Simulation summary

* 3R-TaS2, +1% biaxial strain in the (0001) plane: rVV10 (remark: without LO-TO splitting) highest zone-center phonon 382 cm⁻¹; vs experiment: unstrained TaS2 (2H, P63/mmc): highest zone-centre phonon = 404 cm⁻¹ (single crystal, 300 K, Raman spectroscopy)
* Pd2Ga3 [P-3m1]: r²SCAN bulk modulus 119 GPa
* B3AsPSb [Cm]: HSE06 (remark: doubtful: it includes the strain energy of another functional's geometry) energy of mixing from B3As2Sb and B3P2Sb in the Imm2 structure 3.623 meV/atom
* AlNaSeS [C2]: PET-OMat-S (machine-learned potential) formation energy -1.12 eV per atom
* zinc-blende SiGe [F-43m], P on Si's site next to a vacancy of Si, an ordered alloy: HSE06 (remark: P_Si–v_Si(-2) can rearrange into a lower defect; P_Si–v_Si can rearrange into a lower defect; P_Si(+1) can rearrange into a lower defect) binding energy (positive if they attract) (P_Si(+1) + v_Si(-3) → P_Si–v_Si(-2)) 1.00 eV
* Sc6Co7Al16 [Fm-3m]: r²SCAN magnetic moment 0.00 μB per atom
* LiSr2CN2Br3 [Fd-3m], V_Br: r2SCAN with HSE06 band edges unpaired electrons (charge +1) 0.00, unpaired electrons (charge 0) 1, unpaired electrons (charge -1) 0.00
* CoSeS [P213]: r²SCAN mean Bader basin volume (Co) 10.4 Å³, mean Bader basin volume (Se) 18.7 Å³, mean Bader basin volume (S) 17.4 Å³